Computed values

According to r²SCAN+rVV10, rock salt InSb (space group No. 225) has a share of sunlight that a flat surface absorbs of 24 %, a plasmonic quality −ε1/ε2 at 633 nm of 0.73, a reflectance at 633 nm of 78 %, a transmittance of daylight through a film 10 nm thick of 12 % and a contrast of the reflectance between polarisations at 633 nm of 0 points. At the r²SCAN+U level, MnWO5 (space group P-1) shows a density of 7.22 g/cm³. At the r²SCAN level, ScBeSi (space group No. 187) shows a density of 3.01 g/cm³, a cohesive energy of 4.79 eV/atom and a states at Fermi level of 0.37 per eV per atom. According to GGA-PBE, NdFe2SiC (space group No. 63) (spin polarisation off) has a density of 7.08 g/cm³ and a states at Fermi level of 0.86 per eV per atom. According to r²SCAN, CeHg2 (space group No. 191) has a volume of 25 Å³/atom. Experiment gives it a volume of 24.96 Å³/atom (diffraction). According to r²SCAN+rVV10, by a search for non-collinear orders, Mn2Fe6O11 (space group No. 1) has a net moment with spins free to turn of 0.00 μB per formula unit. At the r²SCAN+rVV10 level, GdCu4In (space group No. 216) shows a formation energy of -0.3 eV/atom. At the PET-OMat-S (machine-learned potential) level, tetragonal YC2 (space group I4/mmm) (-3% uniaxial strain along [001]) shows a lowest optical phonon at the zone centre (negative if imaginary) of 307.0 cm⁻¹.